Calculated properties

## (100)-oriented PdV5 surface (C2/m), 17.7 Å thick film
MEAM (force field) results
surface energy per unit area: 2.71 J m-2

## NTaTi3 (Pm-3m)
DFT (r2SCAN) results
volume per atom: 14.4 Å3/atom

## MgBr2(0001) (P-3m1) on BaPdS2(110) (Cmcm), lattice match 2
r2SCAN+rVV10 results
ideal work of separation (W_sep): 0.230 J m-2
smallest cross-interface atomic separation: 3.56 angstrom
interface dipole: -0.164 eV

## CoPtZr2 (Pmc2_1)
DFT (r2SCAN) results
Fermi-level density of states g(E_F) in the presence of SOC: 0.81 per eV per atom
cohesive energy including spin-orbit coupling: 5.93 eV atom⁻¹

## a-Ga8Ge15Te77 (at.%)
hybrid DFT (HSE06) results
remark: a learned potential made the glass
computed band gap (tail states excluded): 1.198 eV

## SnGeSi4 (P3m1), +1.6% uniaxial strain along [0001]
DFT (PBEsol) results
computed band gap: 0.00 eV

## Pd3Zn2 (P4/mmm)
DFT (r2SCAN) results
volume-normalized absorption cross section of a small nanosphere in water (400–700 nm): 22 μm²/μm³
volume-normalized absorption cross section of a small nanosphere in water (700–1350 nm): 4.8 μm²/μm³

## Rh2TaSi (Cmcm)
DFT (r2SCAN) results
real part of the dielectric function at 633 nm: 9.4
ε″(633 nm): 31

## AsNbNi (Pnma)
DFT (r2SCAN) results
As 4p orbital occupancy per atom: 3.7
occupied As 4p band center relative to the Fermi level: -5.48 eV

## AgCl12Sb2 (P-1)
vdW-DF2 results
DOS near E_F (about ±0.4 eV): 0.581 states/eV per atom

## 1T-S2Ti
rev-vdW-DF2 results
enthalpy of formation: -1.40 eV atom⁻¹
measured: formation enthalpy -426.9 kJ/mol (powder, combustion calorimetry)

## C12H21NO2 (P-1)
r2SCAN+rVV10 results
d_NN(H–O): 0.99 angstrom
d_NN(C–H): 1.09 angstrom
d_NN(C–O): 1.22 angstrom
d_NN(C–N): 1.28 angstrom

## Ge3Hf4O16Rb4 (P1), gap: HSE06, wavelength: 420, thickness: 500
r2SCAN with independent particles and HSE06's gap, at long wavelengths results
zero-frequency IPA refractive index n(0): 1.62
zero-frequency birefringence at the independent-particle level: 0.005

## (210)-oriented Ca2FN surface (Fd-3m), top layer Ca, then Ca2N2F2
DFT (r2SCAN) results
out-of-plane displacement of outer calcium atoms (positive away from the slab centre): -0.13 angstrom

## Ni2Rh5 (I4/mmm)
DFT (r2SCAN) results
magnetic moment at the Ni site: 0.94 μB

## Mg2InSbN4 (Pmn21)
DFT (r2SCAN) results
C11: 246 GPa
C12: 92.9 GPa
C13: 78.9 GPa
C22: 217 GPa
C23: 79.1 GPa
C33: 219 GPa